Computed values

r2SCAN with spin–orbit coupling run on monoclinic Ca1 P1 S4 Tl1 (P21/m, monoclinic) finished: r²SCAN bandgap including SOC = 2.37 eV
r2SCAN with spin–orbit coupling run on triclinic C14H18BrNO3 (P-1, triclinic) finished: r²SCAN bandgap including SOC = 2.61 eV
r2SCAN with spin–orbit coupling run on C13H14N2O2 (P-1) finished: r²SCAN bandgap including SOC = 1.83 eV
r2SCAN with spin–orbit coupling run on monoclinic Ga1 K3 Se3 (P21/c, monoclinic) finished: r²SCAN bandgap including SOC = 2.80 eV
r2SCAN with spin–orbit coupling run on Bi2Ge2S5 (P-3m1) finished: r²SCAN bandgap including SOC = 0.39 eV
r2SCAN with spin–orbit coupling run on Tl2SrBr4 (C2/m) finished: r²SCAN bandgap including SOC = 3.29 eV
r2SCAN with spin–orbit coupling run on orthorhombic B1 H5 K2 (Imm2, orthorhombic) finished: r²SCAN bandgap including SOC = 4.28 eV
r2SCAN with spin–orbit coupling run on orthorhombic Ba1 Sn4 Te5 (Immm, orthorhombic) finished: r²SCAN bandgap including SOC = 0.42 eV
r2SCAN with spin–orbit coupling run on tetragonal Fr1 Mg1 P1 (P4/nmm, tetragonal) finished: r²SCAN bandgap including SOC = 1.72 eV
r2SCAN with spin–orbit coupling run on triclinic C11H10O4 (P-1, triclinic) finished: r²SCAN bandgap including SOC = 2.32 eV
r2SCAN with spin–orbit coupling run on trigonal Cl7 Nb3 Te1 (P-3m1, trigonal) finished: r²SCAN bandgap including SOC = 0.89 eV
r2SCAN with spin–orbit coupling run on monoclinic Mo1 Na1 O6 V1 (Cm, monoclinic) finished: r²SCAN bandgap including SOC = 3.11 eV
r2SCAN with spin–orbit coupling run on orthorhombic Ga1 In1 S3 (Cmc21, orthorhombic) finished: r²SCAN bandgap including SOC = 2.27 eV [observed: Ga1 In1 S3 (P61): band gap 2.73 eV (imaging spectroscopic ellipsometry)]
r2SCAN with spin–orbit coupling run on triclinic C12H8Cl6O2 (P-1, triclinic) finished: r²SCAN bandgap including SOC = 3.50 eV
r2SCAN with spin–orbit coupling run on tetragonal Co1 Li7 N4 (P42/nmc, tetragonal) finished: r²SCAN bandgap including SOC = 0.42 eV
r2SCAN with spin–orbit coupling run on CsH (Cmcm) finished: r²SCAN bandgap including SOC = 2.92 eV [observed: CsH (Fm-3m): band gap 4.4 eV (at zero pressure)]
r2SCAN with spin–orbit coupling run on Zn4Ta2O9 (P-1) finished: r²SCAN bandgap including SOC = 3.49 eV
r2SCAN with spin–orbit coupling run on monoclinic Br3 Cs1 Li1 Tl1 (P21/m, monoclinic) finished: r²SCAN bandgap including SOC = 3.75 eV
r2SCAN with spin–orbit coupling run on monoclinic C2 O6 Sc1 Tl1 (C2/c, monoclinic) finished: r²SCAN bandgap including SOC = 4.16 eV